Simulation summary

monoclinic Ag2 Ba2 Np1 S5 (space group C2/m, No. 12); r²SCAN+rVV10; magnetization: 0.14 T
orthorhombic Al1 Ca3 Sb3 (space group Pnma, No. 62), calculated at 600 K; r²SCAN+rVV10; median mean free path of heat-carrying phonons: 14 nm; κ-weighted median phonon speed: 2.2 km/s; median τph (heat carriers): 6.4 ps
orthorhombic Cs4 Ni1 P3 Pd1 Sb1 (space group Amm2, No. 38); DFT-r2SCAN; average sound velocity vm: 1.56 km/s; maximum sound velocity over all directions: 2.98 km/s; minimum sound velocity over all directions: 1.06 km/s; polycrystalline acoustic impedance: 11.9 MRayl; minimum lattice thermal conductivity at room temperature (Cahill model): 0.29 W m-1 K-1
cubic Bi1 Gd1 Pd1 (space group F-43m, No. 216), calculated at 600 K; r²SCAN+rVV10; phonon thermal conductivity: 3.1 W m-1 K-1; kL (no isotope scattering): 3.1 W m-1 K-1; lattice thermal conductivity at a crystallite size of 100 nm: 2.3 W m-1 K-1; lattice thermal diffusivity αL: 1.9 mm²/s; isochoric heat capacity per unit volume: 1.65 MJ/(m³ K); heat-capacity-weighted anharmonic linewidth (% of frequency): 1.9
tetragonal Be1 S5 Zn4 (space group I-4m2, No. 119); DFT-PBEsol; lowest ω_opt(Γ) (< 0 if imaginary): 71.18 cm-1; average electronic part of the relative permittivity: 5.953; average lattice thermal conductivity at room temperature: 21.89 W m-1 K-1; phonon thermal conductivity perpendicular to the c-axis at room temperature: 24.34 W m-1 K-1; mean κ_lat of the monoisotopic crystal at room temperature: 23.47 W m-1 K-1; direction-averaged n(0): 2.440
monoclinic C9H7ClN2S2 (space group P2_1, No. 4); r²SCAN+rVV10; average volume per atom: 11.9 Å³ per atom [experimental value: volume = 12.81 Å³/atom (298 K, diffraction)]
rhombohedral Ga4 Ni1 Pd3 (space group R3, No. 146); DFT-r2SCAN (remark: metallic, and in good metals electrons carry most of the heat); B/G ratio: 2.62; longitudinal wave speed cL: 4.87 km/s; transverse elastic wave velocity vt: 2.45 km/s; vm: 2.75 km/s; θD: 338 K; glass limit of κ_lat: 0.93 W m-1 K-1
tetragonal Cu1 O4 Y2 (space group I4/mmm, No. 139); DFT-r2SCAN (remark: without LO-TO splitting); highest phonon wavenumber at q = 0 (without LO–TO splitting): 596 cm-1
crystalline V3YN4/zirconia interface, with 2 O/nm² at the interface; r²SCAN with HSE06 band edges (remark: a learned potential made the glass; doubtful); ΦBp: 3.855 eV
Ag6MgMo10O33 (space group P1); r²SCAN+U; convex hull distance ΔE_hull: 51 meV atom⁻¹; ρ_calc: 5.25 g cm⁻³
hexagonal Hf1 S2 (space group P6_3/mmc, No. 194); HSE06+SOC; thermopower S (undoped, a direction, 900 K): -373 μV K⁻¹; c-axis Seebeck coefficient αc (undoped, T = 900 K): 405 μV K⁻¹
monoclinic Er2 La1 Rb3 Te6 (space group C2/m, No. 12); r²SCAN+rVV10; average volume per atom: 37.5 Å³ per atom
Lu2WO6 (space group P2/c), F on O's site, site 4g at 0.01 0.14 0.89, in the growth that favours it most; r²SCAN with HSE06 band edges (remark: further charges may be stable); formation energy in the +1 charge state with the Fermi level at the valence band maximum: -2.90 eV; formation energy in the 0 charge state with the Fermi level at the valence band maximum: 0.66 eV
tetragonal Li1 Na2 Sb1 Se4 (space group I-4, No. 82); HSE06+BSE; binding energy of the lowest zero-momentum exciton: 0.590 eV
NiCuZn2 (space group P4/mmm); DFT-r2SCAN; Ni-3d N(EF) per eV per Ni atom: 0.69; Cu-3d N(EF) per eV per Cu atom: 0.11; Zn-3d N(EF) per eV per Zn atom: 0.010
tetragonal Ag2 P2 Si1 (space group I-42d, No. 122); DFT-HSE06; ε_inf: 11.3; refractive index: 3.36; birefringence: 0.026; below-bandgap Fresnel reflectance: 0.294; electronic polarizability αe: 17.0 Å³ per formula unit
hexagonal B1 Hf9 W4 (space group P6_3/mmc, No. 194); DFT-PBEsol; G: 69 GPa; Young modulus: 180 GPa
orthorhombic F1 Ga1 S1 (space group Pnnm, No. 58), free-standing 2D crystal, 1 monolayer; r²SCAN+D3(BJ); energy of cleavage: 0.40 J/m^2
monoclinic C2 Lu1 O6 Tl1 (space group C2/c, No. 15); DFT-r2SCAN; average partial charge on thallium by Bader partitioning: 0.84 e; average partial charge on lutetium by Bader partitioning: 2.33 e; average partial charge on carbon by Bader partitioning: 2.39 e; average partial charge on oxygen by Bader partitioning: -1.33 e
BaMgTe2 (space group I-42d); HSE06+D3; net spin moment: 0.00 Bohr magnetons per atom
rhombohedral Ru5 Si3 Zr2 (space group R-3m, No. 166); DFT-r2SCAN; net spin moment: 0.00 Bohr magnetons per atom
orthorhombic Ag1 Al4 Ni3 (space group Cmmm, No. 65); DFT-r2SCAN; DOS near EF (about ±0.2 eV): 0.314 states/eV per atom
(110) orthorhombic Cr1 O1 surface (space group Cccm, No. 66), half a plane of Cr termination above CrO2, from the bulk band edges; DFT-HSE06; surface electron affinity: 1.80 eV
tetragonal Ag1 Pt3 Si4 Y2 (space group P-4m2, No. 115); DFT-r2SCAN; elastic constant C11: 233 GPa; elastic constant C12: 89.9 GPa; elastic constant C13: 128 GPa; elastic constant C33: 230 GPa; elastic constant C44: 65.9 GPa; elastic constant C66: 44.0 GPa
orthorhombic Ba1 Pt2 Zn5 (space group Immm, No. 71); DFT-r2SCAN; width of the energy range where the principal components of Re ε differ in sign: 0.00 eV; average imaginary part of the interband relative permittivity (800–2500 nm): 32
cubic Al1 Fe1 Pt1 Ti1 (space group F-43m, No. 216); DFT-r2SCAN; normalized volume derivative of the magnetic moment, (V/M)(dM/dV): 2.01; bulk modulus under hydrostatic loading: 178 GPa
rhombohedral F6 Ni1 Sn1 (space group R-3, No. 148); r²SCAN+U; thermal expansion coefficient along the a axis at room temperature: 35.0 ppm/K; axial thermal expansivity (1/b)(db/dT) at room temperature: 35.0 ppm/K; linear thermal expansion coefficient along the c axis at room temperature: 0.5 ppm/K
Na2Zn2O3 (space group P21/c), (10-2) surface, ending in Na over Zn, from the bulk band edges; DFT-r2SCAN; surface electron affinity: 2.23 eV
SrZrO3 (space group Pnma), at 300 K; DFT-r2SCAN; phonon frequency below which 50% of the heat is carried: 72 cm-1; phonon frequency below which 90% of the heat is carried: 290 cm-1
tetragonal Ba2 Cu1 O4 Zn1 (space group P4/mmm, No. 123); DFT-r2SCAN; Néel temperature TN: 189 K; TMF: 400 K; asymptotic Curie temperature: -326 K; magnon band width: 539 meV; fastest spin-wave speed: 160 km/s; minimum spin-wave velocity: 7.7 km/s
tetragonal Au4 Ge2 Zn1 (space group P4/mmm, No. 123), constrained to the Rh4ZnGe2 lattice; optB88-vdW; DOS near EF (about ±0.2 eV): 0.272 states/eV per atom
tetragonal H4 Rb2 Zn1 (space group I4/mmm, No. 139); AM05 (remark: doubtful); reciprocal of the direction-averaged inverse hole effective mass: 0.536 m₀